At the r2SCAN level, Al3RuSc12 (space group P4/mmm, tetragonal) shows a mean Bader charge (Sc) of 0.89 e, a mean Bader charge (Ru) of -3.23 e and a mean Bader charge (Al) of -2.30 e.
According to r2SCAN, Li3Nb7Pd2 (space group P4/mmm, tetragonal) has a volume of 17.1 Å³ per atom.
According to r2SCAN, Pd2SnBi (space group Pmmn) has a field gradient Vzz (Pd) of -6.54 ×10²¹ V/m², a field gradient's asymmetry (Pd) of 0.00, a quadrupole coupling size (Pd) of 104 MHz, a highest NQR line (Pd) of 31.3 MHz, a field gradient Vzz (Sn) of 6.95 ×10²¹ V/m² and a field gradient's asymmetry (Sn) of 0.48.
At the r2SCAN level, Ca4Pb3Tl (space group P4/mmm, tetragonal) shows a mean Bader basin volume (Ca) of 15.8 Å³, a mean Bader basin volume (Tl) of 40.3 Å³ and a mean Bader basin volume (Pb) of 44.7 Å³.
According to r2SCAN+rVV10, the (10-1) AsSb3Te6 surface (space group P21/m, monoclinic) (terminated by Te over As, Te and Sb, from the bulk band edges) has a surface electron affinity of 4.63 eV.
According to r2SCAN, B5N4P (space group Imm2, orthorhombic) has a lowest optical phonon at the zone centre (negative if imaginary) of 317.9 cm⁻¹.
According to r2SCAN+rVV10, Ga5Sb3SnTe (space group P1, triclinic) has a lattice thermal conductivity in its best direction at 300 K by the Boltzmann equation in r2SCAN of 14.22 W/(m K).
At the r2SCAN level, Cs2CrF4 (space group I4/mmm) (remark: not the ground state) shows an energy of formation of -2.88 eV per atom.
At the dielectric-dependent PBE0 level, a-Hf0.9Er0.1O1.95 on top of GaN (remark: a learned potential made the glass; 4f levels left out) shows a calculated insulator gap of 6.082 eV.
According to HSE06, CdHfO3 (space group Pnma) (temperature: 300) has a lattice thermal conductivity along c at 300 K by the Boltzmann equation in HSE06 of 3.27 W/(m K).
At the r2SCAN level, Pd4Pt2Zn (space group C2/m, monoclinic) shows a permittivity at 633 nm (ε1) of -18 and a permittivity at 633 nm (ε2) of 21.
At the r2SCAN level, CuAu2F8 (space group P21/c) shows a hole mass (along b) of 7.7 m_e, a hole mass (at 14° from a) of 26 m_e and a hole mass (at 14° from the normal to the ab plane) of 29 m_e.
According to r2SCAN, AgNa4 (space group I41/a, tetragonal) has a mean interband ε2 from 800 to 2500 nm of 28.
According to v2-sregTM, RuNiAl2 (space group P4/mmm) (+2% biaxial strain in the (100) plane) has a calculated band gap of 0.00 eV.
According to r2SCAN+rVV10, CrMnTe4 (space group P2/m, monoclinic) has a states at the Fermi level of 0.32 per eV per atom.
According to r2SCAN, MgSr4Zn (space group P4/mmm, tetragonal) has a colour CIELAB (L*) of 83, a colour CIELAB (a*) of 4, a colour CIELAB (b*) of 16 and a colour CIELAB (C*) of 16.
At the r2SCAN+rVV10 with HSE06 band edges level, cubic AlP(110) deposited on orthorhombic Sr3P4(010) shows a valence offset (film less substrate) of -0.996 eV and a conduction offset (film less substrate) of -0.231 eV.
According to PBEsol, Al2BrIS2 (space group Cm, monoclinic) (remark: doubtful) has a hole mass (harmonic mean over directions) of 0.721 m_e.
At the r2SCAN level, Cu4PdY (space group P-6m2, hexagonal) shows a mean interband ε2 from 800 to 2500 nm of 39.
According to r2SCAN+D3(BJ)-ATM, ilmenite-type O3TiZn (space group R-3, rhombohedral) (+2.25% axial strain along [0001] at fixed cross-section) has a lowest optical phonon at the zone centre (negative if imaginary) of 129.8 cm⁻¹, a mean electronic relative permittivity of 5.282, a long-wavelength refractive index (mean over directions) of 2.298 and a birefringence (extraordinary less ordinary index) of -0.210.
According to BLYP, kamiokite (Fe2Mo3O8) has a spin moment of Fe of 3.33 μB and a spin moment of Mo of 0.06 μB. Experiment gives it an ordered moment of 4.61 μB (hexagonal polar, for Fe, 1.7 K, neutron powder diffraction).
At the v2-sregTM level, a thin (10-11)-oriented layer of B2Zr (t ≈ 13 Å, outermost Zr atoms replaced with Ta) shows a density of states within about 0.2 eV of the Fermi level of 0.161 states/eV per atom.
At the r2SCAN level, the 121Sb Mössbauer parameters of F2K5O4Sb (space group Amm2, orthorhombic) shows an isomer shift against InSb (Sb) of 6.16 mm/s, a quadrupole coupling (Sb) of 0.72 mm/s, a field gradient Vzz (Sb) of -1.64 ×10²¹ V/m² and a field gradient's asymmetry (Sb) of 0.02.
At the r2SCAN+U level, Mn6O12Sb (space group R-3, rhombohedral) shows an energy of formation of -1.87 eV per atom.
At the HSE06 level, N vacancy in C6H11N3 (space group C2/c) (site 8f at 0.22 0.03 0.06) shows a transition level above valence band (+1/-1) of 3.30 eV and a transition level below conduction band (+1/-1) of 2.06 eV.
At the HSE06 level, Cr substituting for Mo in TaW6Mo (space group Cmmm) (1 in 4) shows a substitution energy of 1.56 eV.
According to PBEsol, GaWO4F (space group P4/nmm) has a mean electronic relative permittivity of 3.365, a long-wavelength refractive index (mean over directions) of 1.834 and a birefringence (extraordinary less ordinary index) of -0.129.
At the r2SCAN+D3(BJ) level, a 2D sheet of S2Ti (space group C2/m, monoclinic) (2-layer) shows a mean distance to the nearest neighbour of 2.414 Å, a height between the outermost atoms of 8.724 Å and a mean spacing of the layers of 5.912 Å.
At the r2SCAN level, IrMnRh4 (space group Cmmm, orthorhombic) shows an electrons per atom (filled shells, Mn 3d) of 5.5, a band centre from the Fermi level (filled shells, Mn 3d) of -3.06 eV, an electrons per atom (filled shells, Rh 4d) of 8.2, a band centre from the Fermi level (filled shells, Rh 4d) of -3.08 eV, an electrons per atom (filled shells, Ir 5d) of 7.9 and a band centre from the Fermi level (filled shells, Ir 5d) of -3.47 eV.
At the r2SCAN level, CuGe3La (space group I4mm, tetragonal) shows an energy of formation of -0.44 eV per atom.
According to r2SCAN, hexagonal Al2BaO4 (space group P63, hexagonal) (remark: signs depend on the cell's orientation) has an electrons' part of the Pockels coefficient (r41) of 0.00 pm/V, an electrons' part of the Pockels coefficient (r51) of 0.00 pm/V, an electrons' part of the Pockels coefficient (r13) of 0.00 pm/V and an electrons' part of the Pockels coefficient (r33) of 0.01 pm/V.
According to r2SCAN+rVV10, Bi2Nb (space group C2/m, monoclinic) has a reflectance (450 nm) of 54 %, a reflectance (550 nm) of 55 %, a reflectance (633 nm) of 54 % and a reflectance (650 nm) of 54 %.